1. orthorhombic ZrMo3B2C2 (Amm2): the RPA on formation and cohesion (on r2SCAN's orbitals) cohesive energy by the RPA 6.79 eV per atom
2. monoclinic Bi5SbS3Te6 (Cm), two-dimensional (2D) nanosheet, 1-layer-thick film: rVV10 cleavage energy 0.38 J/m2
3. trigonal RbDyGeBr6 (P312): r2SCAN+rVV10 hole mass (in the ab plane) 7.3 m_e, hole mass (along c) 9.5 m_e
4. mullite-type Bi2Ga4O9: HSEsol lattice constant a 7.890 Å, lattice constant b 8.241 Å, lattice constant c 5.863 Å; vs experimental value: a = 7.46, b = 8.058, c = 5.747 Å (293 K, diffraction, on the paper's own axes)